## Sr2FeRhO6 (R-3)
r²SCAN+U results
magnetisation: 0.68 T
spin polarisation at Fermi level: -100 %

## Ba₂Sr₃LaTe₆ (C2/m, no. 12)
r²SCAN+rVV10 results
mean Bader charge (Ba): 1.35 e
mean Bader charge (Sr): 1.46 e
mean Bader charge (La): 1.66 e
mean Bader charge (Te): -1.46 e

## Hf2NiS4 (Cm)
DFT (PBEsol) results
elastic Debye temperature: 320.9 K

## Zn3S2Te (P63mc)
AM05 results
electron effective mass: 0.14 electron masses

## xenotime ytterbium phosphate
r2SCAN meta-GGA results
log moment slope with log volume: 0.02
hydrostatic bulk modulus: 151 GPa
expt.: bulk modulus 150 GPa (powder, high-pressure X-ray diffraction)

## Ir2Cu (I4/mmm)
PET-OMAD-S (machine-learned potential) results
shear modulus (Hill average): 147.4 GPa
Young's modulus (Hill average): 368.1 GPa
elastic constant C11: 542.6 GPa
elastic constant C12: 115.4 GPa
elastic constant C13: 150.4 GPa
elastic constant C33: 327.1 GPa

## YGaI (P3̄m1, no. 164), two-dimensional (2D) nanosheet, 2-layer stack
r²SCAN+D3(BJ) results
cleavage energy: 0.25 J/m²

## MgCr₂F₁₂ (P1̄, no. 2)
r²SCAN+U+rVV10 results
isochoric specific heat at 298 K: 0.819 J/(g K)

## Ba₄SrAu₂O₈ (I4/mmm, no. 139)
DFT (PBEsol) results
bulk modulus: 89 GPa

## AuAl (Pnma), (100) surface, 12.4 Å film
SevenNet-0 (machine-learned potential) results
surface energy: 0.81 J/m²

## CsMg₄BiSb₂ (P4/mmm, no. 123)
r²SCAN shifted to the HSE06 gap with spin–orbit coupling results
refractive index at long wavelengths: 2.95
electronic permittivity: 8.68
refractive index at 589 nm: 3.58
birefringence at long wavelengths: 0.004
birefringence at 589 nm: 0.049
onset of direct absorption at 1 per μm: 1.80 eV

## Sr₃MgSn₃ (Pmmn, no. 59), (001) surface plane
r2SCAN meta-GGA results
adsorption energy of whole NH3 in r2SCAN: -0.71 eV